Calculated properties

At the r²SCAN level, Mo4Fe (I4/m) shows an energy of formation of 0.13 eV per atom.
According to MACE-MPA-0 (machine-learned potential), SnGeO4 (Pmmm) (+4.5% uniaxial strain along [100], other dimensions held) (remark: without LO-TO splitting) has a top optical phonon of 755 cm⁻¹.
At the PBEsol+DMFT level, Rh6CuNiAl4 (I4/mmm) shows a largest lasting moment of a d shell in the paramagnet of 0.785 μB and a largest instantaneous moment of a d shell of 1.152 μB.
At the r²SCAN level, SrMg2(AsO4)2 (P-1) shows an elastic constant (C44) of 47.6 GPa, an elastic constant (C55) of 48.2 GPa, an elastic constant (C66) of 45.5 GPa, an elastic constant (C14) of 9.5 GPa, an elastic constant (C15) of 8.8 GPa and an elastic constant (C16) of 7.2 GPa.
According to r²SCAN, a neutral vacancy on the O sublattice in Zr5Sn3O (P63/mcm) (O-rich chemical potentials) has a unrelaxed formation energy of 5.09 eV and a change of net moment of 0.0 μB.
At the r²SCAN+U level, Sr2YbMoO6 (P21/c) shows a nearest neighbours (Mo–O) of 1.93 Å, a nearest neighbours (Yb–O) of 2.19 Å and a nearest neighbours (Sr–O) of 2.51 Å.
At the r²SCAN+U level, a (10-1) slab of Na4CoO4 (P-1) (Na-terminated, with NaO beneath, from the bulk band edges) shows a surface ionization energy of 3.76 eV.
According to r²SCAN, Mn3Ru4Al (Pmmm) has a magnetisation of 0.36 T and a spin polarisation at Fermi level of 9 %.
At the r²SCAN+rVV10 level, ZnGeAs2(100) on top of AgAuF4(100) shows a work of separation of 2.12 J/m², a shortest distance across of 1.75 Å and an interface dipole of -2.45 eV.
According to HSE, rock-salt EuO has a calculated band gap of 0.00 eV. Measurements on it find a band gap of 1.15 eV.
At the r²SCAN level, NaSi (C2/c) (at T = 300 K) shows a lattice thermal conductivity within one 100 nm grain (a) of 0.68 W/(m K), a lattice thermal conductivity within one 100 nm grain (b) of 0.55 W/(m K) and a lattice thermal conductivity within one 100 nm grain (c) of 0.68 W/(m K).
At the r²SCAN level, Ba2HfP2N6 (R-3m) shows a mean Bader basin volume (Ba) of 23.0 Å³, a mean Bader basin volume (Hf) of 10.5 Å³, a mean Bader basin volume (P) of 5.8 Å³ and a mean Bader basin volume (N) of 16.2 Å³.
According to r²SCAN+U, AgCu2NiCl6 (R-3) has a net moment of 0.10 μB per atom.
According to r²SCAN+SOC, Hg2CdS3 (Cc) (remark: The undoped crystal's own electrons and holes change the coefficient by 10 μV/K or more up to 10¹⁹ per cm³ at 600 K and up to 10¹⁹ at 900 K, and the second set's often at heavier doping and lower temperature too. Those values, of which some even have their sign reversed, hang on the gap, and on giving electrons and holes the same relaxation time. r2SCAN usually makes a gap too narrow. HSE06 gives these bands a gap of 0.94 eV) has a undoped Seebeck coefficient (third, 300 K) of -460 μV/K, a undoped Seebeck coefficient (third, 600 K) of -207 μV/K and a undoped Seebeck coefficient (third, 900 K) of -133 μV/K.
According to r²SCAN, Mn2FeAl (P4mm) has a density of 5.96 g/cm³.
According to r²SCAN+rVV10, SrLaY2Se4 (P2/m) has an absorption of a small sphere in water (400 to 700 nm) of 30 μm²/μm³ and an absorption of a small sphere in water (700 to 1350 nm) of 22 μm²/μm³.